composition, source, cell volume V [Å³]
"CsH (Fm-3m, Z = 4, powder, 300 K)", measured, 260.9
"CaMnO3 (orthorhombic perovskite, Pnma, 20 atoms per cell, powder, Pnma setting, synchrotron XRD in diamond anvil cell)", measured, 207.8
"Mn(BiTe2)2 (R-3m, hexagonal axes, Z = 3, powder X-ray diffraction refinement)", measured, 664.8
"CdYb (CsCl type, Pm-3m, 2 atoms per cell, 298 K)", measured, 55.25
"CCl3 (Pnma, 32 atoms per cell, 296 K, diffraction)", measured, 752.7
"CdC2O4 (P21/c, Z = 2, 293 K, diffraction)", measured, 163.2
"Ca3InN (cubic, Pm-3m, 5 atoms per cell)", measured, 123.9
"H7C3N3O5 (C2/c, 72 atoms per cell, 100 K, diffraction)", measured, 639.1
"Th7Rh3 (P63mc, Z = 2, diffraction)", measured, 548
"KTcO4 (I41/a, Z = 4, diffraction)", measured, 407.8
"Nb3Sn (Cr3Si type (cP8), Pm-3n, Z = 2, Nb-rich side)", measured, 147.2
"Na2SnTeO6 (P21/c, 20 atoms per cell, diffraction)", measured, 227
"CeAu4Zn2 (I4/mmm, Z = 2, single crystal, single-crystal X-ray diffraction)", measured, 260
"NbFe6Ge6 (P6/mmm, Z = 1, diffraction)", measured, 174.2
"Mn3Al2Si3O12 (garnet, Ia-3d, Z = 8, 298 K, X-ray diffraction)", measured, 1569
"NH4ReO4 (I41/a, 40 atoms per cell)", measured, 449.2
"Fe2P (P-62m, 9 atoms per cell, powder X-ray diffraction)", measured, 103.1
"ZrNi2Sn (Fm-3m, Z = 4, diffraction)", measured, 246
"Rb5Tl3O (Cmcm, Z = 8, 273 K, diffraction)", measured, 2648
"Gd3Ru2In4 (P-6, 9 atoms per cell, Guinier powder XRD)", measured, 207.1
"Sr2CuWO6 (I4/m, 20 atoms per cell, diffraction)", measured, 248
"MnBe2 (hexagonal, P63/mmc, Z = 4)", measured, 107.7
"CHN5 (Pbca, 56 atoms per cell, 293 K, diffraction)", measured, 622.1
"Na2NiPO4F (P21/c, Z = 8, 293 K, diffraction)", measured, 825.1
"NaIn (NaTl type, Fd-3m, 16 atoms per cell, 300 K)", measured, 394.2
"KBiP2S6 (P21, 20 atoms per cell, 293 K, diffraction)", measured, 485
"H11C5NO (Fdd2, Z = 16, 100 K, diffraction)", measured, 2362
"Pu5Os3 (I4/mcm, 32 atoms per cell, diffraction)", measured, 670.8
"N (simple cubic, Pa-3, 8 atoms per cell, 21 K)", measured, 182.3
"Fe2P (C22 type, P-62m, 9 atoms per cell)", measured, 102.9
"NpIr2 (Fd-3m, 24 atoms per cell, diffraction)", measured, 419
"As2Os (Pnnm, 6 atoms per cell, diffraction)", measured, 100.9